First-principles data

According to r2SCAN+SOC, CeCoGe3 (I4mm, tetragonal) has an average volume per atom of 18 Å³/atom. As measured, CeCoGe3 (I4mm) has a volume of 18.34 Å³/atom (diffraction). According to r2SCAN+rVV10, HgIn2S4 (Fd-3m) has an average volume per atom of 23 Å³/atom. In experiments on it, the volume is 22.57 Å³/atom (diffraction). According to r2SCAN, Fe8Al (I4/mmm) has an average volume per atom of 12 Å³/atom. According to r2SCAN, AlBaMgSn2 (I-4m2, tetragonal) has an average volume per atom of 28 Å³/atom. At the r2SCAN level, CuBS2 (Pna21) shows an average volume per atom of 14 Å³/atom. According to r2SCAN, Ga3O3Sc (P-4m2, tetragonal) has an average volume per atom of 14 Å³/atom. At the r2SCAN level, Al4As4InP (R3m, rhombohedral) (uniaxial strain ∥ [0001]: +0.75%) shows an average volume per atom of 24 Å³/atom. At the r2SCAN+rVV10 level, CoSb2TiZn (R3m, rhombohedral) shows an average volume per atom of 21 Å³/atom. According to r2SCAN, V4C3 (Cmmm) has an average volume per atom of 10 Å³/atom. According to r2SCAN, CuIn4Ni (P4/mmm, tetragonal) has an average volume per atom of 20 Å³/atom. At the r2SCAN level, AgS2 (Cc, monoclinic) shows an average volume per atom of 22 Å³/atom. According to PBEsol, MgSe2Te2Zn3 (Pmm2, orthorhombic) has an average volume per atom of 26 Å³/atom. According to r2SCAN, Co3Ta (R-3m, rhombohedral) has an average volume per atom of 12 Å³/atom. Measurements on it find a volume of 12.21 Å³/atom (diffraction). At the r2SCAN+U+rVV10 level, CrO7RuSb (C2, monoclinic) shows an average volume per atom of 11 Å³/atom. At the r2SCAN+rVV10 level, CaCoSn (P4/nmm, tetragonal) shows an average volume per atom of 23 Å³/atom. At the r2SCAN level, InPd2Ti2 (P4/mbm, tetragonal) shows an average volume per atom of 17 Å³/atom. At the r2SCAN level, BBaF10Ta (P2/c, monoclinic) shows an average volume per atom of 16 Å³/atom. At the PET-OMAD-S+D3(BJ) (machine-learned potential) level, Hf2S3Se3Ti (P1, triclinic) (pressure: 4.5 GPa) shows an average volume per atom of 19 Å³/atom. At the r2SCAN+rVV10 level, Ca7Mg2Sb2Te6 (P-3m1) shows an average volume per atom of 31 Å³/atom. At the r2SCAN+rVV10 level, BiK2Li (Cmcm, orthorhombic) shows an average volume per atom of 37 Å³/atom. According to PBEsol, Fe2Pb (P-3m1, trigonal) has an average volume per atom of 15 Å³/atom. According to r2SCAN, ordered Ta0.5Nb0.5C (P-3m1, trigonal) has an average volume per atom of 13 Å³/atom. According to SevenNet-0 (machine-learned potential), ST12 Si has an average volume per atom of 18 Å³/atom. In experiments on Si (Fd-3m), the volume is 20.02 Å³/atom (diffraction). At the PBEsol level, BaHf4O9 (Pmmn, orthorhombic) shows an average volume per atom of 15 Å³/atom.